Astatine
Electron affinity: 2.42 eV

Iodine
Electron affinity: 3.06 eV

Palladium
Electron affinity: 0.56 eV

Gadolinium
Electron affinity: 0.21 eV

Indium
Electron affinity: 0.38 eV

Oxygen
Electron affinity: 1.46 eV

Mercury
Electron affinity: no stable anion

Europium
Electron affinity: 0.12 eV

Cesium
Electron affinity: 0.47 eV

Barium
Electron affinity: 0.14 eV